CsCl-type thorium monotelluride (ThTe) | PBEsol, harmonic | ratio of the lowest phonon gap's upper edge to its lower (1 if there is no gap) by PBEsol: 1 | zero-point energy by PBEsol: 19.4 meV per atom | vibrational entropy at 298 K by PBEsol: 86.2 J/(mol K)
trigonal Al$_{2}$MgGe$_{2}$ (space group P-3m1, trigonal), element: Ge | PBEsol, harmonic | ratio of the lowest phonon gap's upper edge to its lower (1 if there is no gap) by PBEsol: 1.1 | zero-point energy by PBEsol: 35.3 meV per atom | vibrational entropy at 298 K by PBEsol: 157.5 J/(mol K) | mean frequency of Ge's vibrations by PBEsol: 146 cm⁻¹ | mean force constant of Ge by PBEsol: 119 N/m | root-mean-square displacement of Ge along one axis at 0 K by PBEsol: 0.0461 Å
tetragonal AgK$_{2}$AsSe$_{4}$ (space group I-42m, tetragonal), element: Ag | PBEsol, harmonic | ratio of the lowest phonon gap's upper edge to its lower (1 if there is no gap) by PBEsol: 1.16 | zero-point energy by PBEsol: 22.2 meV per atom | vibrational entropy at 298 K by PBEsol: 354.4 J/(mol K) | mean frequency of Ag's vibrations by PBEsol: 65 cm⁻¹ | mean force constant of Ag by PBEsol: 40 N/m | root-mean-square displacement of Ag along one axis at 0 K by PBEsol: 0.0614 Å
hexagonal BeIr$_{3}$Zr$_{3}$P$_{2}$ (space group P-62m, hexagonal) | PBEsol, harmonic | ratio of the lowest phonon gap's upper edge to its lower (1 if there is no gap) by PBEsol: 1.45 | zero-point energy by PBEsol: 42.4 meV per atom | vibrational entropy at 298 K by PBEsol: 252.9 J/(mol K) | harmonic heat capacity at 298 K by PBEsol: 198.9 J/(mol K)
CsCl-type ZnY | PBEsol, harmonic | ratio of the lowest phonon gap's upper edge to its lower (1 if there is no gap) by PBEsol: 1 | zero-point energy by PBEsol: 21.0 meV per atom | vibrational entropy at 298 K by PBEsol: 84.0 J/(mol K)
orthorhombic BiSBr (bismuth sulfide bromide) (space group Pnma, orthorhombic) | PBEsol, harmonic | ratio of the lowest phonon gap's upper edge to its lower (1 if there is no gap) by PBEsol: 1.06 | zero-point energy by PBEsol: 23.6 meV per atom | vibrational entropy at 298 K by PBEsol: 128.1 J/(mol K); vs measured: standard entropy 134 J/(mol K) (at 298 K, from decomposition pressures)
tetragonal PdNaH$_{2}$ (space group P4/mmm, tetragonal) | PBEsol, harmonic | ratio of the lowest phonon gap's upper edge to its lower (1 if there is no gap) by PBEsol: 2.23 | zero-point energy by PBEsol: 100.8 meV per atom | vibrational entropy at 298 K by PBEsol: 77.6 J/(mol K)
cubic Cs$_{2}$TeI$_{6}$ (cesium hexaiodotellurate) (space group Fm-3m, cubic), element: Cs | PBEsol, harmonic | ratio of the lowest phonon gap's upper edge to its lower (1 if there is no gap) by PBEsol: 1.61 | zero-point energy by PBEsol: 11.3 meV per atom | vibrational entropy at 298 K by PBEsol: 549.9 J/(mol K) | harmonic heat capacity at 298 K by PBEsol: 222.3 J/(mol K) | mean frequency of Cs's vibrations by PBEsol: 35 cm⁻¹
C49 hafnium digermanide (HfGe2), element: Ge | PBEsol, harmonic | ratio of the lowest phonon gap's upper edge to its lower (1 if there is no gap) by PBEsol: 1 | zero-point energy by PBEsol: 28.7 meV per atom | vibrational entropy at 298 K by PBEsol: 103.5 J/(mol K) | harmonic heat capacity at 298 K by PBEsol: 71.1 J/(mol K) | mean frequency of Ge's vibrations by PBEsol: 171 cm⁻¹ | root-mean-square displacement of Ge along one axis at 298 K by PBEsol: 0.074 Å
Na2BaAg2Se3 (space group P-4m2), element: Ba | PBEsol, harmonic | ratio of the lowest phonon gap's upper edge to its lower (1 if there is no gap) by PBEsol: 1.33 | zero-point energy by PBEsol: 21.9 meV per atom | vibrational entropy at 298 K by PBEsol: 352.8 J/(mol K) | mean frequency of Ba's vibrations by PBEsol: 56 cm⁻¹ | mean force constant of Ba by PBEsol: 29 N/m
tetragonal AgLi$_{3}$Te$_{2}$ (space group P-4m2, tetragonal), element: Ag | PBEsol, harmonic | ratio of the lowest phonon gap's upper edge to its lower (1 if there is no gap) by PBEsol: 1.76 | zero-point energy by PBEsol: 33.2 meV per atom | vibrational entropy at 298 K by PBEsol: 213.6 J/(mol K) | harmonic heat capacity at 298 K by PBEsol: 138.0 J/(mol K) | mean frequency of Ag's vibrations by PBEsol: 71 cm⁻¹ | root-mean-square displacement of Ag along one axis at 298 K by PBEsol: 0.158 Å
cubic Rb$_{4}$N$_{9}$I (space group Im-3, cubic) | PBEsol, harmonic | ratio of the lowest phonon gap's upper edge to its lower (1 if there is no gap) by PBEsol: 1.1 | zero-point energy by PBEsol: 75.4 meV per atom | vibrational entropy at 298 K by PBEsol: 486 J/(mol K)